Calculations on CeOsSi3 (space group I4mm, No. 107) with DFT (PBE) yield a crystallographic density Dx of 7.76 g/cm^3, a formation energy ΔEcp relative to the most competing phases of -16 meV/atom, an energy of cohesion of 5.94 eV per atom and a DOS at EF of 0.69 per eV per atom.
With r2SCAN+rVV10, we obtain for RbBa2ThAs3 (space group Cc, No. 9) a ΔHf of -1.20 eV per atom.
With PBE+D3(BJ), we obtain for a sheet of Ga2SeS (space group C2/m) (2 layers) a VBM depth below vacuum of 5.71 eV.
With DFT-LDA, we obtain for CaB2O4 (space group Pbcn) (compare: structure) a volume V calculated within the local density approximation (LDA) of 10.43 Å^3/atom and an energy of formation ΔEf (DFT-LDA) of -3.010 eV per atom. In experiments on it, the volume is 10.98 Å³/atom (diffraction) and the formation enthalpy is -2031 kJ/mol (298 K).
With DFT (PBE), we obtain for Al3Cr2O5(OH)5 (space group Cm, No. 8) a crystallographic density Dx of 3.46 g/cm^3, a formation energy ΔEcp relative to the most competing phases of 13 meV/atom and an energy of cohesion of 5.06 eV per atom.
With the learned potential PET-MAD, at its own relaxed structure and not DFT's, we obtain for Ba3Bi5O12 (space group P1, No. 1) a relaxed volume (MLIP only) of 16.87 Å^3/atom, a MLIP formation energy of the MLIP-relaxed structure of -1.785 eV per atom and a ML-predicted energy above hull at the ML-relaxed geometry of 45 meV/atom.
With DFT (r2SCAN), we obtain for TiO2(B) (space group C2/m) a high-frequency dielectric constant of 5.53, a lowest optical phonon frequency ω_opt(Γ) of 126 cm-1, a max. Gamma-point phonon frequency (incl. LO/TO splitting) of 1032 cm-1 and an average frequency of the IR-active modes of 296 cm-1. In experiments on TiO2 (rutile, P42/mnm), the electronic permittivity is 7.33 (low temperature).
With the filling of voids (a learned potential's choice of filling), we obtain for Cr4Ge2O9 (space group R32, No. 155) (element: O) a moles of O atoms taken up per mole of host formula units of 1.
With PET-OMAD-S (machine-learned potential), we obtain for InAl3P4 (space group I-42m) a GH of 37.88 GPa, a polycrystalline Young's modulus (Hill) of 97.84 GPa, an elastic stiffness constant C11 of 111.5 GPa, an elastic stiffness constant C12 of 61.62 GPa, an elastic stiffness constant C13 of 61.56 GPa and an elastic stiffness constant C33 of 111.2 GPa.
With DFT (r2SCAN), we obtain for RbCo2F7 (space group P4/mbm, No. 127) a ΔHf of -2.35 eV per atom.
With DFT (r2SCAN), we obtain for Sr2AuNbO6 (space group P21/c, No. 14) a net spin moment of 0.00 μ_B/atom.
With r2SCAN+U, we obtain for brownmillerite-type Sr2MnAlO5 a min(E_non-FM) − EFM of -9 meV per magnetic atom.
With DFT-LDA, we obtain for Ac2HAsO2 (space group Imm2) an average volume per atom of 18.7 Å^3/atom.
Calculations on YZrBi (space group I4/mmm, No. 139) with r2SCAN+rVV10 yield a ΔHf of -0.71 eV per atom.
With a learned potential, quasi-harmonic to first order, on a structure that the potential relaxed and DFT didn't, we obtain for Li4ZnP2 (space group R-3m, No. 166) an αL (directional avg., 300 K, ML potential) of 26.2 ×10⁻⁶ K⁻¹, an average Grüneisen parameter at 300 K from a machine-learning potential of 1.65, a thermal pressure coefficient at 300 K from a machine-learning potential of 4.05 MPa/K, a linear thermal expansion coefficient along the a axis at 300 K from a machine-learning potential of 26.3 ×10⁻⁶ K⁻¹, a linear thermal expansion coefficient along the b axis at 300 K from a machine-learned potential of 26.3 ×10⁻⁶ K⁻¹ and a coefficient of linear thermal expansion parallel to c at 300 K (machine learning force field) of 26.0 ×10⁻⁶ K⁻¹.
Calculations on zinc-blende mercury telluride with r2SCAN+rVV10 yield a ΔHf of -0.16 eV per atom. As measured, HgTe (F-43m) has a formation enthalpy of -7.6 kcal/mol (298 K).
Calculations on K2FeO3 (space group C2/c, No. 15) with r2SCAN+U yield a maximum on-site magnetic moment of 3.12 Bohr magnetons, a saturation magnetization of 0.00 T and a min(E_non-FM) − EFM of -61.7 meV per magnetic atom.
Calculations on half-Heusler yttrium platinum bismuthide with optB88-vdW yield an average volume per atom of 25.7 Å^3/atom.
Calculations on Cs2NaSbS4 (space group I-42m, No. 121) with r2SCAN+rVV10 yield a lowest optical phonon frequency ω_opt(Γ) of 41 cm-1, a max. Gamma-point phonon frequency (incl. LO/TO splitting) of 385 cm-1 and an average frequency of the IR-active modes of 73 cm-1.
With DFT (r2SCAN), we obtain for Cr3ZrS6 (space group C2/m, No. 12) a computed lowest direct bandgap of 0.41 eV.
Calculations on K2GeBr6 (space group Fm-3m, No. 225) with rev-vdW-DF2 yield an average volume per atom of 30.5 Å^3/atom.
Calculations on Pt substituting for Co in CoNiSi4 (space group Pmmn) (1 in 4) with LAK yield a density of states within about 0.4 eV of the Fermi energy of 0.149 states/eV per atom.
Calculations on KInAl2Se4 (space group I422, No. 97) with r2SCAN+rVV10 yield a crystallographic density Dx of 4.29 g/cm^3 and an energy of cohesion of 3.77 eV per atom.
Calculations on VOBr2 (space group Imm2) with HSE06+D3 yield a computed lowest direct bandgap of 2.93 eV and a crystallographic density Dx of 4.56 g/cm^3.